Experiment gives V2O(PO4) (C2/c) a band gap of 0.48 eV (thermal activation of resistivity).
Q: What does HSE06 give for tetragonal V2O(PO4)?
A: The calculated band gap is 0.00 eV.

Task: estimate the r²SCAN result for MoPt14Cu (space group P4/mmm).
Answer: states at the Fermi level per eV per atom of its element (Mo 4d) 1.28, states at the Fermi level per eV per atom of its element (Pt 5d) 1.11 and states at the Fermi level per eV per atom of its element (Cu 3d) 0.43

Task: estimate the r²SCAN+rVV10 result for C15H10ClN3O5 (space group P-1).
Answer: mean Bader charge (C) 0.30 e, mean Bader charge (H) 0.15 e, mean Bader charge (O) -0.89 e, mean Bader charge (N) -0.43 e and mean Bader charge (Cl) -0.21 e

Q: What does r²SCAN+rVV10 give for tetragonal Bi2O2Te (112) grown on tetragonal SnO2 (101)?
A: The work of separation is 0.715 J/m², the shortest distance across is 2.33 Å and the interface dipole is -1.26 eV.

Task: estimate the r²SCAN+rVV10 with HSE06 band edges result for Al incorporated on the Ge sublattice in stannite Ag2CdGeSe4 (under the most favorable growth conditions for the defect).
Answer: formation energy with Fermi level in mid gap 0.38 eV

Q: What does HSE06 give for PtGeSe4 (space group C2/m)?
A: The calculated least direct gap is 1.31 eV, the calculated band gap with spin-orbit coupling is 0.93 eV and the calculated least direct gap with spin-orbit coupling is 1.25 eV.

Q: What does HSE06 give for a neutral H interstitial in RuPb3O6 (space group Cmc21) (periodic cell with 40 atoms)?
A: The calculated widest gap near the Fermi level is 0.915 eV, the calculated gap between filled and empty levels is 0.915 eV, the net spin moment of the cell is 7 μB and the largest spin moment on one atom is 0.927 μB.

Q: What does r²SCAN+rVV10 shifted to the HSE06 gap give for C6H10Br2HgN2S4 (space group P-1)?
A: The refractive index at 589 nm (at 28° from a) is 1.82, the refractive index at 589 nm (at 43° from b) is 2.07 and the refractive index at 589 nm (at 47° from b) is 2.13.

Task: estimate the r²SCAN result for Mg8PdAu2 (space group C2/m).
Answer: bulk modulus 62 GPa

Task: estimate the r²SCAN+U shifted to the HSE06 gap result for YBi2FeO6 (space group R3).
Answer: refractive index at 589 nm (across c) 2.42 and refractive index at 589 nm (along c) 2.33

Q: What does r²SCAN+U give for K2GaNp3O12 (space group P-1)?
A: The calculated least direct gap is 1.51 eV and the calculated band gap with spin-orbit coupling is 1.10 eV.

Q: What does r²SCAN give for Sr2AgAu3As4 (space group P-4m2)?
A: The permittivity at 633 nm (ε1) is 2.4 and the permittivity at 633 nm (ε2) is 11.